DFT results

r2SCAN gives Mn3GaN (manganese gallium nitride) in Pm-3m, no. 221 a ΔE_f of -0.41 eV/atom. In the lab, ZnO (P63mc) shows a band gap of 3.3 eV (hexagonal). HSE06 predicts that ZnO (zinc monoxide) has a computed minimum direct energy gap of 2.53 eV. HSEsol predicts that As1 Na1 Sr1 in P6_3/mmc, no. 194 has a computed minimum direct energy gap of 1.34 eV, a D_calc of 3.94 g/cm^3 and a decomposition energy (negative if stable) of 81 meV/atom. PET-MAD-S 1.6 (machine-learned potential) gives C1 Hf2 N2 W1 in P3m1, no. 156 a ΔE_f of -1.01 eV/atom. PBE predicts that the (100) surface of As1 Ga6 P3 Sb2 in C2, no. 5 (18.4 Å thick film) has a surface electron affinity χ of 4.15 eV. In experiments on BP (cubic, F-43m), the formation enthalpy is -29 kcal/mol (295 K, from violet phosphorus). r2SCAN predicts that wurtzite boron monophosphide has a ΔE_f of -0.48 eV/atom. HSE06 gives OsPS in P21/c a computed bandgap of 1.67 eV. LDA gives Cd1 Ga1 In1 Te4 in I-4, no. 82 a direction-averaged hole mass m_h (harmonic mean) of 0.156 m₀, a Hill-averaged shear modulus G_H of 18.79 GPa, an aggregate Young's modulus Y (VRH) of 47.88 GPa, an elastic stiffness c11 of 51.42 GPa, an elastic stiffness c12 of 28.96 GPa and an elastic stiffness c13 of 26.91 GPa. In the lab, BN (hexagonal (h-BN), P63/mmc) shows a smallest direct gap of 6.4 eV (film, 300 K, photocurrent spectroscopy). HSE03 gives BN in F-43m (+2.4% uniaxial strain along [110]) a computed smallest direct gap of 9.871 eV. r²SCAN+D4 gives Ag2 In2 S1 Se3 in C2, no. 5 (uniaxial strain ε = -2.25% along [100]) a computed smallest direct gap of 0.472 eV. MACE-MPA-0 (machine-learned potential) gives Mo1 V2 in Fd-3m, no. 227 (remark: without LO-TO splitting) a highest optical phonon frequency at Γ of 227 cm-1. PBE gives Pb3WO6 in P21/m a magnetic moment per atom of 0.00 Bohr magnetons per atom.